With r2SCAN+D4, we obtain for Cd3ZnS3Te in P3m1, No. 156 an atomic volume of 25.8 Å3/atom.
Calculations on Sr3AsClBr2 in P4/mmm, No. 123 with TM yield an atomic volume of 33.4 Å3/atom.
Calculations on CaLa4Ga5 in P4/mmm, No. 123 with DFT (r2SCAN) yield an atomic volume of 26.4 Å3/atom.
In experiments on FeSO3 (R-3), the volume is 12.26 Å³/atom (diffraction). Calculations on FeSO3 in Pnma with r2SCAN+U yield an atomic volume of 11.3 Å3/atom.
With hybrid DFT (HSE06), we obtain for Sc2CoAg in P4/mmm, No. 123 (at 3 GPa) an atomic volume of 17.7 Å3/atom.
With DFT (r2SCAN), we obtain for NaP3O8 in C2/m, No. 12 an atomic volume of 11.0 Å3/atom.
With hybrid DFT (HSE06), we obtain for Rb2VCl3F in Immm, No. 71 (+1.6% uniaxial strain along [001]) (remark: not the ground state) an atomic volume of 26.0 Å3/atom.
Calculations on NiPdO2 in Pmmm, No. 47 with r2SCAN+U yield an atomic volume of 11.1 Å3/atom.
With hybrid DFT (HSE06), we obtain for LaNi2Ga in P63/mmc, No. 194 an atomic volume of 18.2 Å3/atom.
Calculations on Ba3Ti2O7 in Fmm2, No. 42 with rev-vdW-DF2 yield an atomic volume of 14.7 Å3/atom.
With DFT (r2SCAN), we obtain for TiW3Si2 in C2/c an atomic volume of 14.5 Å3/atom.
Calculations on Nb5Fe4Pd in C2/m, No. 12 with DFT (PBEsol) yield an atomic volume of 14.3 Å3/atom.
In the lab, Ba10Al3Ge7 (P63/mcm) shows a volume of 33.89 Å³/atom (diffraction). Calculations on Ba10Al3Ge7 in P63/mcm with DFT (r2SCAN) yield an atomic volume of 34.5 Å3/atom.
Calculations on CuAuSn in I4/mmm, No. 139 with r2SCAN+SOC yield an atomic volume of 18.0 Å3/atom.
Calculations on YMoAlC in F-43m, No. 216 with DFT (r2SCAN) yield an atomic volume of 16.9 Å3/atom.
Calculations on NaRbKSb in F-43m, No. 216 with HSEsol yield an atomic volume of 37.4 Å3/atom.
Calculations on RhPdCu in P4/nmm, No. 129 with DFT (r2SCAN) yield an atomic volume of 13.4 Å3/atom.
With DFT (PBEsol), we obtain for SrLa4Ag5 in P4/mmm, No. 123 an atomic volume of 26.9 Å3/atom.
Calculations on Cs2PdH4 in I4/mmm, No. 139 with SevenNet-l3i5 (machine-learned potential) yield an atomic volume of 26.5 Å3/atom.
Calculations on InAlSb2 in R3m, No. 160 (+1.6% uniaxial strain along [11-20]) with PET-OMAD-S (machine-learned potential) yield an atomic volume of 32.0 Å3/atom.
Calculations on In6AlPSb6 in Imm2, No. 44 with DFT (PBEsol) yield an atomic volume of 32.2 Å3/atom.
With r2SCAN+rVV10, we obtain for SrMg5Sb4 in P-3m1, No. 164 an atomic volume of 27.9 Å3/atom.
With DFT (r2SCAN), we obtain for Sc2Pt4InGe in Amm2 an atomic volume of 17.6 Å3/atom.
Calculations on GaAl3P3Sb in Cm, No. 8 (-3% uniaxial strain along [010]) with DFT (LDA) yield an atomic volume of 21.5 Å3/atom.
With DFT (r2SCAN), we obtain for MgIrGa4 in C2/m an atomic volume of 17.0 Å3/atom.
With r2SCAN+D4, we obtain for Zn3SSeTe in Cm, No. 8 an atomic volume of 23.1 Å3/atom.
With DFT (r2SCAN), we obtain for KMgBiF6 in P312, No. 149 (at 3 GPa) an atomic volume of 15.7 Å3/atom.
With DFT (r2SCAN), we obtain for ScFe15Pt40 in P1, No. 1 an atomic volume of 14.8 Å3/atom.
Calculations on BaPt2As in I-42d, No. 122 (at 1 GPa) with PET-OMat-S (machine-learned potential) yield an atomic volume of 28.1 Å3/atom.
Calculations on Hf2Co12P7 in P-6, No. 174 with DFT (r2SCAN) yield an atomic volume of 11.3 Å3/atom.
With DFT (r2SCAN), we obtain for Mg3Si2 in P4/mbm, No. 127 an atomic volume of 19.0 Å3/atom.
With DFT (r2SCAN), we obtain for BaPtAs2 in Cmcm, No. 63 an atomic volume of 23.5 Å3/atom.